Computed values

Q: What does r²SCAN give for PrCuAl$_{3}$ in I4mm?
A: The interband ε2 (3 eV) is 16 and the interband ε2 (5 eV) is 7.5.

Task: estimate the GGA-PBEsol result for Zr$_{2}$GaC in R3m.
Answer: elastic Debye temperature 470.7 K

Q: What does r²SCAN+U give for Y$_{2}$FeRuO$_{7}$ in Imma?
A: The energy of formation is -2.6 eV/atom.

Task: estimate the r²SCAN result for Ca$_{2}$RhCu in P2$_{1}$/m (remark: metallic, and in good metals electrons carry most of the heat).
Answer: bulk over shear modulus 1.98, longitudinal sound speed 4.17 km/s, transverse sound speed 2.29 km/s, mean sound speed 2.56 km/s, Debye temperature 269 K and minimum lattice thermal conductivity 0.61 W/(m K)

Q: What does r²SCAN give for Sr$_{5}$V$_{3}$O$_{12}$F (strontium vanadate fluoride) in P6$_{3}$/m?
A: The hole mass (in the ab plane) is 35 m_e and the hole mass (along c) is 32 m_e.

Task: estimate the SevenNet-l3i5+D3(BJ) (machine-learned potential) result for NO$_{2}$ (nitrogen(IV) oxide) in P$\bar{1}$ (at 8 gigapascals).
Answer: volume 10 Å³/atom
Measurements on NO2 (P21/c) at ambient pressure find a volume of 13.54 Å³/atom (228 K, diffraction).

Q: What does r²SCAN+rVV10 give for YPtBi in F-43m?
A: The volume is 25 Å³/atom.

Task: estimate the HSE result for Sr$_{4}$CaO$_{5}$(310) in I4/m (terminated by Sr$_{4}$CaO$_{5}$ over Sr$_{4}$CaO$_{5}$, from the bulk band edges).
Answer: surface ionization energy 4.6 eV

Task: estimate the r²SCAN result for BaNi$_{2}$In$_{2}$ in C2/m.
Answer: plasma frequency 3.95 eV, rms Fermi velocity 4.69 ×10⁵ m/s, resistivity times mean free path 15.8 ×10⁻¹⁶ Ω m², lowest plasma frequency 3.22 eV, highest plasma frequency 4.55 eV and resistivity times mean free path along best axis 11.3 ×10⁻¹⁶ Ω m²

Q: What does r²SCAN+U give for Li5Mn2CrO8 in C2/m?
A: The distance to the next valence band of its spin is 0.63 eV.

Task: estimate the r²SCAN result for Y5Ru4Cu in P4/mmm.
Answer: field gradient Vzz (Cu) -2.63 ×10²¹ V/m², field gradient's asymmetry (Cu) 0.00, quadrupole coupling size (Cu) 14.0 MHz and highest NQR line (Cu) 6.99 MHz

Task: estimate the r²SCAN result for HfTiMoNi in P4mm.
Answer: elastic constant (C11) 251 GPa, elastic constant (C12) 145 GPa, elastic constant (C13) 104 GPa, elastic constant (C33) 271 GPa, elastic constant (C44) 43.0 GPa and elastic constant (C66) 49.6 GPa

Task: estimate the r²SCAN+rVV10 shifted to the HSE06 gap result for PbSn2GeBr8 in P2/m.
Answer: computed onset above band gap 0.43 eV, onset of direct absorption at 10 per μm 2.88 eV, direct absorption at 589 nm 0.00 per μm and efficiency of an ideal solar cell 0.5 μm thick by direct absorption 9.5 %

Task: estimate the r²SCAN with HSE06 band edges result for LaMn on an amorphous SiO$_{2}$ substrate (remark: a learned potential made the glass; doubtful).
Answer: hole barrier 6.08 eV

Q: What does r²SCAN+rVV10 give for Bi$_{6}$TeO$_{12}$ in R$\bar{3}$?
A: The rms displacement at 298 K (Bi, c) is 0.082 Å, the rms displacement at 298 K (Bi, perpendicular to c) is 0.083 Å, the rms displacement at 298 K (Te, c) is 0.061 Å, the rms displacement at 298 K (Te, perpendicular to c) is 0.079 Å, the rms displacement at 298 K (O, c) is 0.096 Å and the rms displacement at 298 K (O, perpendicular to c) is 0.110 Å.

Q: What does r²SCAN+rVV10 give for Na$_{2}$Cu$_{2}$TiTe$_{4}$ in C2/m?
A: The electrons per atom (filled shells, Cu 3d) is 9.8, the band centre from the Fermi level (filled shells, Cu 3d) is -2.79 eV, the electrons per atom (filled shells, Ti 3d) is 2.7, the band centre from the Fermi level (filled shells, Ti 3d) is -2.49 eV, the electrons per atom (filled shells, Te 5s) is 1.8 and the band centre from the Fermi level (filled shells, Te 5s) is -11.60 eV.